DFT (PBE) run on NaTi2O4 (Fd-3m) finished: calculated band gap = 0.00 eV
DFT (PBEsol) run on TiSi2-type TiGe2 finished: DOS within ~0.2 eV of E_F = 0.357 states/eV per atom
r2SCAN meta-GGA run on YFe2O4 (R-3m) finished: net spin moment = 0.00 Bohr magnetons per atom
DFT (PBE) run on β-MoSi2 (P6_222) finished: calculated minimum vertical gap between the valence and conduction bands = 0.52 eV
r2SCAN+U fit to orders run on nickel manganese oxide (Ni2Mn3O8) (C2/m), transition: Curie finished: MFA Curie temperature from a fit to different magnetic orderings = 262 K, Curie-Weiss temperature from energy mapping = -127 K, magnon bandwidth from energy mapping = 70 meV, magnon stiffness by total-energy mapping analysis = 235 meV Å²
r2SCAN meta-GGA run on WIr2Ti (P4/mmm) finished: DOS within ~0.2 eV of E_F = 0.727 states/eV per atom, average v_F = 4.422 10⁵ m/s, G_Hill = 123.5 GPa, Young's modulus (Voigt–Reuss–Hill average) = 325.1 GPa, C11 = 541.2 GPa, C12 = 137.6 GPa
DFT (PBE) run on VWCO (R3m) finished: volume = 10.6 Å^3/atom
DFT (PBEsol) run on Mg4SnSeTe4 (R3m) finished: ΔE_f = -0.76 eV/atom
DFT (PBE) run on LuOCl (R-3m) finished: volume = 20.6 Å^3/atom
r2SCAN meta-GGA run on RhTaO4 (I41md) finished: net spin moment = 0.00 Bohr magnetons per atom
MACE-MPA-0 (machine-learned potential) run on nickel yttrium sulfide (Ni3Y2S2) (R-3m) finished: G_Hill = 26.92 GPa, Young's modulus (Voigt–Reuss–Hill average) = 72.18 GPa, C11 = 118.7 GPa, C12 = 57.86 GPa, C13 = 54.86 GPa, C33 = 107.6 GPa
r2SCAN meta-GGA run on Na2MgGeO4 (I-4) finished: density ρ = 3.27 g/cm^3, E_hull (compound itself excluded from the hull) = 14 meV/atom, E_coh = 4.58 eV/atom
r2SCAN+U run on strontium molybdenum oxide (Sr2MoO4) (Immm) finished: density ρ = 5.56 g/cm^3, E_hull (compound itself excluded from the hull) = 9 meV/atom, density of states at the Fermi level = 0.10 per eV per atom
DFT (PBE) run on VOF (Pmn2_1) finished: density ρ = 4.27 g/cm^3, E_hull (compound itself excluded from the hull) = -11 meV/atom, E_coh = 5.77 eV/atom, density of states at the Fermi level = 0.35 per eV per atom; vs experiment: VOF (rutile, P42/mnm): density 4.46 g/cm³ (directly observed density)
r2SCAN meta-GGA run on Si3BC3P (P3m1) finished: calculated band gap = 1.73 eV
PET-OMAD-S (machine-learned potential) run on ThCr2Si2-type LaIr2Si2 finished: volume = 17.3 Å^3/atom; vs experiment: volume 17.18 Å³/atom (diffraction)
r2SCAN meta-GGA run on cesium copper oxide (CsCuO2) (Cmcm) finished: ΔE_f = -1.09 eV/atom
r2SCAN meta-GGA run on SrCeN2 (P4/mmm) finished: density ρ = 6.26 g/cm^3, E_hull (compound itself excluded from the hull) = 247 meV/atom, E_coh = 4.99 eV/atom
HSE06@PBE run on sodium lithium antimonide (NaLi2Sb) (Fm-3m) finished: calculated band gap = 1.24 eV
GW (G0W0 from PBE) run on Ga3P2As (I-4m2) finished: calculated min. direct gap = 2.162 eV
SevenNet-l3i5+D3(BJ) (machine-learned potential) run on monoclinic GeAs, 2D form, 2L finished: cleaving energy = 0.50 J/m^2
r2SCAN meta-GGA run on nickel platinum silicide (NiPtSi) (P4/nmm) finished: net spin moment = 0.00 Bohr magnetons per atom
r2SCAN+rVV10 run on double perovskite Cs2BiCuCl6 finished: ΔE_f = -1.63 eV/atom
r2SCAN+rVV10 run on NaNb2O4 (Pnnm) finished: density ρ = 5.18 g/cm^3, E_coh = 6.31 eV/atom, density of states at the Fermi level = 0.46 per eV per atom
MEAM (force field) run on CoNi2 (C2/m), (100) surface, 6.0 Å film finished: surface energy γ = 1.70 J/m^2
PET-OMat-S+D3(BJ) (machine-learned potential) run on SnPtS4 (P2/m), sheet, 1 layer finished: cleaving energy = 0.42 J/m^2
r2SCAN meta-GGA run on Lu6Ni16Si7 (Fm-3m) finished: density ρ = 9.46 g/cm^3, E_hull (compound itself excluded from the hull) = -13 meV/atom, E_coh = 5.31 eV/atom, density of states at the Fermi level = 0.62 per eV per atom
DFT (PBEsol) run on SiSe2 (I-42d) finished: volume = 25.4 Å^3/atom; vs experiment: SiSe2 (Ibam): volume 28.25 Å³/atom (diffraction)
r2SCAN meta-GGA run on Li2ZrTeO6 (R3) finished: d_h = 5.6 pC/N, minimum principal strain per unit electric field along the polar axis = -0.6 pC/N, maximum shear-mode piezoelectric charge coefficient = 3.8 pC/N, k²_max (thickness-shear mode) = 0.9 %
HSE06 with spin-orbit coupling run on barium calcium arsenide (BaCa2As2) (P-3m1) finished: valley splitting at the valence band maximum (HSE06) = 0.000 meV, E_g^dir − E_g (HSE06+SOC) = 0.20 eV
HSE06 hybrid DFT run on barium zirconium nitride (BaZrN2) (R-3m) finished: calculated minimum vertical gap between the valence and conduction bands = 0.81 eV; vs experiment: BaZrN2 (P4/nmm): smallest direct gap 1.99 eV (298 K, diffuse reflectance)
isotropic Eliashberg theory in PBEsol run on scandium osmium silicide (ScOs2Si2) (I4/mmm) finished: isotropic Migdal–Eliashberg critical temperature = 0.4 K